Laboratory data

## CuCSN (R3m, hexagonal axes, 12 atoms per cell, powder X-ray diffraction)
Measured results
unit-cell volume: 211.9 Å³

## Ba5Ta2Nb2O15 (alloy, P-3m1, 24 atoms per cell, 298 K, powder X-ray diffraction)
Measured results
unit-cell volume: 343.2 Å³

## Ti2InN (hexagonal, P63/mmc, 8 atoms per cell)
Measured results
unit-cell volume: 114 Å³

## MgCl2O10 (P42mc, Z = 2, diffraction)
Measured results
unit-cell volume: 557 Å³

## Re2Te5 (Pbca, Z = 12, diffraction)
Measured results
unit-cell volume: 2405 Å³

## CsCuCl3 (distorted hexagonal perovskite, P6522, Z = 6, single crystal, single-crystal X-ray diffraction)
Measured results
unit-cell volume: 820.2 Å³

## C12H6I2N (P-1, Z = 2, 293 K, diffraction)
Measured results
unit-cell volume: 584.9 Å³

## W (β, A15, Pm-3n, 8 atoms per cell)
Measured results
unit-cell volume: 128.8 Å³